Computed values

crystal & space group & case & functional & remark & result & experiment \\
\hline
cubic strontium germanate & - & - & DD-r2SCANH with spin-orbit coupling & - & offset of the lowest direct gap above the band gap computed with DD-r²SCANH 0.69 eV & - \\
Ir$_3$Mg electrode on amorphous Al$_2$O$_3$ & - & - & r2SCAN & a learned potential made the glass; this method failed a lab check: effective work function on HfO₂ & effective work function 3.88 eV & - \\
Sr6(BP4O16)(PO4) & I-4c2 & - & r2SCAN & - & longitudinal e$_{max}$ 0.40 C/m²; maximum longitudinal piezoelectric coefficient d$_{33}$* 5.3 pC/N; max. shear d coefficient 14.6 pC/N; magnitude of the hydrostatic piezoelectric coefficient d$_h$ 0.0 pC/N; maximum longitudinal piezoelectric voltage coefficient 54.8 mV m/N; thin-film piezo coefficient e31f (max.) 0.63 C/m² & - \\
Bi–La–W–Te–O glass (14.5 at.% Bi, 10.6 at.% La, 6.7 at.% W, 3.5 at.% Te and 64.7 at.% O) & - & - & r2SCAN+rVV10 & a learned potential made the glass & site-averaged Bi Born charge 3.80 e; site-averaged La Born charge 4.30 e; site-averaged O Born charge -2.26 e; site-averaged Te Born charge 3.54 e; site-averaged W Born charge 5.08 e & - \\
ScZrCu & I4mm & - & r2SCAN & - & ε$_2$^inter(0.5 eV) 53; ε$_2$^inter(0.75 eV) 50; ε$_2$^inter(1 eV) 42; ε$_2$^inter(1.25 eV) 36; ε$_2$^inter(1.5 eV) 22; ε$_2$^inter(2 eV) 23 & - \\
Co$_2$CuGa$_3$ & P4/mmm, tetragonal & - & r2SCAN & - & bulk modulus 161 GPa & - \\
Y$_2$GaAs & Cmcm, orthorhombic & - & r2SCAN & - & bulk modulus 75 GPa & - \\
SrCu$_4$Bi & F$\bar{4}$3m, cubic & - & r2SCAN & - & Sr-site V$_{zz}$ 0.00 ×10²¹ V/m²; Cu-site V$_{zz}$ -5.34 ×10²¹ V/m²; copper electric field gradient (EFG) asymmetry parameter 0.00; absolute value of eQV_zz/h at the copper nucleus 28.4 MHz; frequency of the uppermost Cu NQR line 14.2 MHz; Bi-site V$_{zz}$ 0.00 ×10²¹ V/m² & - \\
CaY$_2$Ag$_6$ & P6/mmm, hexagonal & - & r2SCAN & - & width of the hyperbolic region 0.00 eV; average interband ε₂ between 800 and 2500 nm 37 & - \\
Tl$_2$CdGeS$_4$ & I$\bar{4}$2m, tetragonal & - & r2SCAN+rVV10 & - & bulk modulus 36 GPa & - \\
FeGa2S4 & I-4 & - & r2SCAN & - & energy separation to the next valence band of the same spin 1.07 eV & - \\
Y$_2$Pd$_5$Zn$_5$ & Pmmm, orthorhombic & - & r2SCAN & - & Y 4d electron count per atom (filled states) 2.1; occupied Y 4d band center relative to the Fermi level -2.58 eV; Pd 4d electron count per atom (filled states) 9.5; occupied Pd 4d band center relative to the Fermi level -3.25 eV; Zn 3d electron count per atom (filled states) 10; occupied Zn 3d band center relative to the Fermi level -7.48 eV & - \\
Fe2P & P-62m & - & optB86b-vdW & - & a-axis length 5.761 angstrom; lattice parameter c 3.424 angstrom & a = 5.868, c = 3.458 Å (295 K, diffraction) \\
4H-silicon carbide & - & point defect $\mathrm{P_{i}}$, growth conditions giving the lowest defect formation energy & r2SCAN with HSE06 band edges & further charges may be stable & charge-state +3 formation energy (E$_F$ at the VB maximum) 4.87 eV; charge-state +2 formation energy (E$_F$ at the VB maximum) 6.57 eV; charge-state +1 formation energy (E$_F$ at the VB maximum) 7.07 eV; charge-state 0 formation energy (E$_F$ at the VB maximum) 9.38 eV; charge-state -1 formation energy (E$_F$ at the VB maximum) 11.65 eV; charge-state -2 formation energy (E$_F$ at the VB maximum) 15.32 eV & - \\
Nb$_6$WFe & I4/mmm, tetragonal & - & r2SCAN & - & W-site V$_{zz}$ -19.4 ×10²¹ V/m²; tungsten electric field gradient (EFG) asymmetry parameter 0.00; Fe-site V$_{zz}$ -1.50 ×10²¹ V/m²; iron electric field gradient (EFG) asymmetry parameter 0.00 & - \\
Cs$_2$TlCl$_5$ & I4mm, tetragonal & (100)-oriented surface, thickness t = 15.4 Å & PBEsol & - & CBM depth below vacuum 4.89 eV & - \\